First-principles data

r²SCAN+rVV10 run on GaNaSe2 (I-42d) finished: atomic volume = 25.8 Å³/atom
r²SCAN+rVV10 run on BrI5PdRb2 (P4212) finished: atomic volume = 37.0 Å³/atom
PET-OMAD-S (machine-learned potential) run on aluminum nitride finished: atomic volume = 10.5 Å³/atom [experiment: volume = 10.43 Å³/atom (diffraction)]
PBEsol run on AlAsB2P2 (I-4m2), ε_[001] = +1%, uniaxial finished: atomic volume = 15.1 Å³/atom
PET-OMat-S (machine-learned potential) run on ordered Si0.5Ge0.5 (P-3m1), (0001) biaxial strain, ε = +3% finished: atomic volume = 23.1 Å³/atom
r2SCAN run on BeBr3Rb (R3m) finished: atomic volume = 33.8 Å³/atom
PBE run on beryllium (P63/mmc), (10-10) biaxial strain, ε = +0.75% finished: atomic volume = 8.0 Å³/atom [experiment: unstrained Be (P63/mmc): volume = 8.11 Å³/atom (diffraction)]
r²SCAN+rVV10 run on CsInP2 (P-421m) finished: atomic volume = 31.2 Å³/atom
r²SCAN+rVV10 run on AgLi2Si (F-43m) finished: atomic volume = 14.2 Å³/atom
r²SCAN+U run on F27Ti7 (C2) finished: atomic volume = 20.0 Å³/atom
r²SCAN+rVV10 run on Lu2SnTe4 (P2/c) finished: atomic volume = 33.4 Å³/atom
r2SCAN run on AlKTe2 (C2/c) finished: atomic volume = 36.1 Å³/atom
SCAN run on zinc-blende InP (F-43m), -3% uniaxial strain along [001] finished: atomic volume = 25.2 Å³/atom [experiment: unstrained InP (F-43m): volume = 25.27 Å³/atom (diffraction)]
PBEsol run on gold, (001) biaxial strain, ε = +2% finished: atomic volume = 17.1 Å³/atom [experiment: unstrained Au (Fm-3m): volume = 16.96 Å³/atom (diffraction)]
r2SCAN run on Ge2NbSb2Zr (P4mm) finished: atomic volume = 20.1 Å³/atom
PET-OMat-S (machine-learned potential) run on Ge3Ti (I4/mmm) finished: atomic volume = 17.2 Å³/atom
r2SCAN run on Cs2HfO12W3 (R-3m) finished: atomic volume = 15.7 Å³/atom
r2SCAN run on Rh3W (P63/mmc) finished: atomic volume = 14.0 Å³/atom [experiment: volume = 14.00 Å³/atom (diffraction)]
vdW-DF3-opt2 run on AgBrI (P-1) finished: atomic volume = 30.3 Å³/atom
r2SCAN run on Zr5CdP4 (P-3m1) finished: atomic volume = 19.6 Å³/atom
PET-OMat-S (machine-learned potential) run on ordered In0.25Ga0.25Al0.5N (I-4) finished: atomic volume = 12.1 Å³/atom
PET-OMAD-S (machine-learned potential) run on FeSi-type OsSi (P213) finished: atomic volume = 13.3 Å³/atom [experiment: volume = 13.22 Å³/atom (diffraction)]
r2SCAN run on H2LiPd3 (Pmm2) finished: atomic volume = 10.5 Å³/atom
PBEsol run on AlBP2 (P3m1), (11-20) biaxial strain, ε = +1% finished: atomic volume = 16.0 Å³/atom